| Crystal | Space group | Case | Method | Volume per atom [A^3/atom] | experiment |
|---|---|---|---|---|---|
| wurtzite ZnO | - | -0.75% biaxial strain in the (0001) plane | DFT-LDA | 11.1 | unstrained ZnO (P63mc): volume 11.90 Å³/atom (298 K, diffraction) |
| Mn₃SiC | I4/mcm, no. 140 | - | DFT-LDA | 9.8 | - |
| FeNi₂Pt | P4/mmm, no. 123 | - | r2SCAN meta-GGA | 12.3 | - |
| RbBa(CO₃)F | Imm2, no. 44 | - | r2SCAN meta-GGA | 18.7 | - |
| Cs2NaYBr6 | I4/m | - | r2SCAN+rVV10 | 35.2 | Cs2NaYBr6 (Fm-3m): volume 36.12 Å³/atom (diffraction) |
| RhIrSi₂ | P2₁/m, no. 11 | - | r2SCAN meta-GGA | 13.9 | - |
| NaYTe₂ | R3̄m, no. 166 | - | GGA-PBE | 32.2 | - |
| InMnO₃ | P6₃/mmc, no. 194 | - | MACE-MPA-0 (machine-learned potential) | 12.2 | - |
| SrGa₂ | P6/mmm, no. 191 | - | GGA-PBEsol | 25.0 | - |
| NdSbTe | P4/nmm, no. 129 | - | r2SCAN+rVV10 | 29.7 | - |
| ordered Ga₀.₅In₀.₅P | P3m1, no. 156 | - | PET-OMAD-S (machine-learned potential) | 22.8 | - |
| Pt2Te3 | P21/m | - | r2SCAN+D4 | 23.6 | Pt2Te3 (R-3m): volume 23.54 Å³/atom (diffraction) |